Reported measurements

compound	cell volume V (lab-measured) [Å³]
Cr23C6 (face-centred cubic, Fm-3m, 116 atoms per cell)	1210
PrN (Fm-3m, 8 atoms per cell, diffraction)	137